Compound; Space group; System; Functional; Remark; Result; observed
HfV3P2; I4mm, no. 107; -; PBEsol+DMFT; -; electronic heat capacity coefficient γ 15.378 mJ/(mol K²); -
amorphous Nb2O5–Ta2O5 (67 mol% Nb2O5, 33 mol% Ta2O5); -; -; r²SCAN+rVV10; a learned potential made the glass; "vibrational entropy at 300 K 2.38 k_B per atom; zero-point energy 71.8 meV/atom"; -
RuAl2; I4/mmm; -; PET-OMAD-S (machine-learned potential); -; "lowest optical phonon at the zone centre (negative if imaginary) 235.4 cm⁻¹; mean linear thermal expansion coefficient at 300 K 8.954 10⁻⁶/K; thermal expansion coefficient across the c axis at 300 K 6.365 10⁻⁶/K; thermal expansion coefficient along the c axis at 300 K 14.13 10⁻⁶/K; mean Grüneisen parameter at 300 K 1.690; heat capacity at constant pressure at 300 K 65.94 J/(mol K)"; RuAl2 (orthorhombic TiSi2 type, Fddd): heat capacity 62.01 J/(mol K) (ceramic, 300 K, laser flash)
YIrPtSi2; P4/nmm, no. 129; -; r²SCAN; -; "energy above hull 0.0 meV/atom; cohesive energy 6.45 eV/atom; states at Fermi level 0.28 per eV per atom; unenhanced Sommerfeld coefficient 3.25 mJ/(mol K²); density 10.54 g/cm³; formation energy with spin-orbit coupling -1.189 eV/atom"; -
Hf5ZnSb3; P6_3/mcm, no. 193; -; r²SCAN; -; "isochoric heat capacity (50 K) 86.4 J/(mol K); isochoric heat capacity (100 K) 165.6 J/(mol K); isochoric heat capacity (200 K) 207.0 J/(mol K); isochoric heat capacity (298 K) 216.0 J/(mol K); isochoric heat capacity (600 K) 222.3 J/(mol K); isochoric heat capacity (1000 K) 224.1 J/(mol K)"; -
LaY4Al; P4/mmm, no. 123; -; r²SCAN; -; "energy above hull 34 meV/atom; cohesive energy 4.14 eV/atom; states at Fermi level 0.69 per eV per atom; unenhanced Sommerfeld coefficient 9.72 mJ/(mol K²); density 4.64 g/cm³"; -
Cr3NiGe4; R3; double counting: fixed, bands: r2scan, kelvin: 600; r²SCAN+DMFT at 600 K with a fixed double counting; -; "magnetic ions' share of the states at the poorer edge of the gap by DMFT, taken as 0 if there is no gap or a wide band sets it 0.00 %; electronic heat capacity coefficient by DMFT 40.8 mJ/(mol K²)"; -
Sc6RhSe2; P-62m, no. 189; -; r²SCAN; -; "energy above hull 83 meV/atom; cohesive energy 4.84 eV/atom; states at Fermi level 0.85 per eV per atom; unenhanced Sommerfeld coefficient 18.09 mJ/(mol K²); density 4.89 g/cm³"; -